Values from experiment

composition & method & unit cell volume [Å³] \\
\hline
Cs2PdCl4 (P4/mmm, 7 atoms per cell, diffraction) & experiment & 257.3 \\
TiCo2Si (Fm-3m, 16 atoms per cell) & experiment & 192.1 \\
Ag (fcc, Fm-3m, 4 atoms per cell, 293 K) & experiment & 68.37 \\
CoO (rock salt, Fm-3m, 8 atoms per cell, diffraction) & experiment & 77.36 \\
Ru3Sn7 (D8f, Im-3m, Z = 4) & experiment & 817.4 \\
Ba3MgNb2O9 (hexagonal perovskite, P-3m1, 15 atoms per cell, ceramic, X-ray diffraction) & experiment & 204.1 \\
SmAl7Au3 (R-3c, hexagonal axes, 66 atoms per cell, diffraction) & experiment & 1179 \\
Hf (hcp (A3), P63/mmc, 2 atoms per cell, 293 K) & experiment & 44.41 \\
Ga4Fe3 (C2/m, Z = 6, diffraction) & experiment & 583 \\
ThAg2 (AlB2 type, P6/mmm, Z = 1) & experiment & 67.94 \\
Pu (ε, bcc, Im-3m, 2 atoms per cell, phase stable above 483 C) & experiment & 48 \\
TlS (I4/mcm, Z = 8, diffraction) & experiment & 412.2 \\